* BaEr2NiO5 (Immm): r2SCAN+U (remark: 4f levels left out) E_above_hull 12 meV per atom, volumetric mass density 8.43 g/cm3, total magnetic moment μ<sub>tot</sub> excluding 4f electrons 0.00 μB per formula unit
* C<sub>4</sub>H<sub>2</sub>N<sub>5</sub>NaO (#14): r2SCAN+rVV10 modulus of the oxygen nuclear quadrupole coupling e²Qq/h 8.13 MHz, highest zero-field quadrupole resonance frequency of the O nuclei 2.22 MHz
* Na4AuTl (Fmmm): DFT (r2SCAN) worst-axis ρ<sub>0λ</sub> 37.7 ×10⁻¹⁶ Ω m²
* AlCuRh (#69): DFT (r2SCAN) (remark: doubtful: it includes the strain energy of another functional's geometry) E<sub>f</sub> -0.33 eV per atom
* CuAu-ordered GaP<sub>0.5</sub>As<sub>0.5</sub> (#115), -1% (001) biaxial strain: HSE06@PBE calculated lowest direct bandgap 1.983 eV; vs experiment: GaP0.5As0.5 (alloy, F-43m): smallest direct gap = 2.04 eV (polycrystal, 1e+17 carriers per cm³, 300 K, electroreflectance)
* ZnGdGe (#194): DFT (r2SCAN) bulk elastic modulus 83 GPa
* AlAg<sub>5</sub>S<sub>4</sub> (#4): r2SCAN+rVV10 volumetric mass density 5.72 g/cm3, signed distance to the hull of all other phases (positive above) 29 meV per atom, cohesive energy (E<sub>coh</sub>) 3.59 eV per atom
* Au<sub>2</sub>Y<sub>5</sub>Sb (#140), In at the Au position, 1 out of 8: DFT (PBEsol) electronic DOS in a window of about ±0.4 eV centered on the Fermi energy 0.867 states/eV per atom
* In<sub>4</sub>AuAg<sub>15</sub> (#123): DFT (r2SCAN) C<sub>abs</sub>/V of a small sphere in water (400–700 nm) 22 μm²/μm³, C<sub>abs</sub>/V of a small sphere in water (700–1350 nm) 1.3 μm²/μm³
* TaScN<sub>2</sub>O (#46): SevenNet-0 (machine-learned potential) (remark: doubtful; without LO-TO splitting) highest-frequency Γ mode without LO–TO splitting 791 cm^-1
* Ti3InN (Pm-3m), +2.4% biaxial strain in the (111) plane: hybrid DFT (HSE06) calculated bandgap 0.00 eV
* BaNa<sub>2</sub>Si<sub>2</sub>O<sub>6</sub> (#4): an estimate of Ce³⁺'s light (PBEsol ΔSCF and a learned potential's force constants) estimated Ce³⁺ Stokes shift 0.20 eV, estimated FWHM of each of the two Ce³⁺ emission bands at 300 K 183 meV
* Ca(OH)I·4H<sub>2</sub>O (#2): r2SCAN+rVV10 E_above_hull 0.0 meV per atom, cohesive energy (E<sub>coh</sub>) 3.77 eV per atom, volumetric mass density 2.60 g/cm3, formation energy with SOC -1.330 eV per atom
* Zn2VSe4 (I-4), +2.4% biaxial strain in the (001) plane: PET-OMat-S (machine-learned potential) volume per atom 25.5 Å3/atom
* SnCdNa<sub>2</sub>Se<sub>4</sub> (#82): r2SCAN+rVV10 E_above_hull 34 meV per atom, cohesive energy (E<sub>coh</sub>) 3.09 eV per atom, volumetric mass density 4.17 g/cm3, formation energy with SOC -0.858 eV per atom
* AlAcO<sub>3</sub> (#221): G0W0 from r2SCAN offset of the lowest direct bandgap above the fundamental bandgap in one-shot GW before excitonic corrections 0.00 eV
* CoFe2In3AlO10 (P2/m): r2SCAN+U volumetric mass density 5.92 g/cm3, signed distance to the hull of all other phases (positive above) 26 meV per atom
* Ga<sub>9</sub>Co<sub>2</sub>Sr (#191): DFT (r2SCAN) shear modulus μ 54.1 GPa, modulus of elasticity in tension 134 GPa, negative ratio of transverse to axial strain 0.24, volumetric mass density 6.75 g/cm3, B 86.9 GPa, universal elastic anisotropy (A<sub>U</sub>) 0.07
* RbNaPtP2 (Cmcm): DFT (r2SCAN) C44 22.2 GPa, C55 12.3 GPa, C66 19.7 GPa
* Ga<sub>4</sub>Pt<sub>2</sub>Ba (#71): PBEsol+SOC electron-phonon coupling parameter λ<sub>ep</sub> 0.36, share of the total EPC constant due to the three lowest-frequency phonon branches 30 %, SC transition temperature (Tc) 0.00 K, anisotropic superconducting transition temperature 0.00 K, renormalized Sommerfeld coefficient γ<sub>0</sub>(1 + λ<sub>ep</sub>) 7.7 mJ/(K² mol of formula units), spin-summed density of states at the Fermi energy 0.35 per eV per atom
* Ga<sub>2</sub>ZnGeN<sub>4</sub> (#82), temperature: 300, grain: 20: DFT (r2SCAN) lattice contribution to the thermal conductivity at 300 K, maximized over direction (Boltzmann equation, r2SCAN functional) 87.98 W/m-K, average LTC at 300 K excluding isotope scattering, from r2SCAN Boltzmann transport calculations 98.04 W/m-K, 4ph scattering rate Γ<sub>4ph</sub> normalised by the total rate for heat-carrying modes at 300 K (BTE with r2SCAN force constants) 3.3 %, phonon mean free path at 50% cumulative lattice thermal conductivity at 300 K (BTE, r2SCAN) 374.3 nm, κ<sub>ph</sub>,a (300 K, r2SCAN BTE) 87.98 W/m-K, component of the lattice thermal conductivity tensor along b at 300 K (DFT-r2SCAN, BTE) 87.98 W/m-K
* Mg3Be2CdTe6 (Cm): DFT (PBEsol) orientationally averaged effective hole mass (harmonic average) 0.402 m₀, modulus of rigidity (Hill average) 16.76 GPa, aggregate Young's modulus Y (VRH) 44.46 GPa, highest zone-center phonon frequency of the computed cell 441.4 cm^-1, energy relative to the composition-weighted average of Be<sub>5</sub>CdTe<sub>6</sub> and Mg<sub>5</sub>CdTe<sub>6</sub> in their P31m forms 37.54 meV per atom, Poisson's ratio ν<sub>H</sub> in the Hill approximation 0.327
* rock-salt LaP (#225): hybrid DFT (HSE06) calculated bandgap 0.13 eV
* Eu<sub>2</sub>NaTe<sub>3</sub> (#15): r2SCAN+rVV10 magnetization 0.76 T, spin polarization ratio at the Fermi level 100 %